First-principles data

BEEF-vdW gives NaRbZnS2 (space group P3m1) a lowest zone-centre optic mode frequency (negative when imaginary) of 56.53 1/cm. hybrid DFT (HSE06) gives rhombohedral BiFeO3 (space group R3c) (biaxial ε_∥ = +1%, (10-10) plane) a V/N of 12.7 Å³/atom. In the lab, unstrained BiFeO3 (R3c) shows a volume of 12.48 Å³/atom (diffraction). hybrid DFT (HSE06) predicts that the (001) surface of In4As3P (space group Pmm2) (ending in In over 2 As, from the bulk band edges) has a surface IP of 5.08 eV. DFT (r2SCAN) predicts that Mg3RuO6 (space group R-3) (remark: may be too low, without LO-TO splitting) has a maximum phonon wavenumber of 763 1/cm.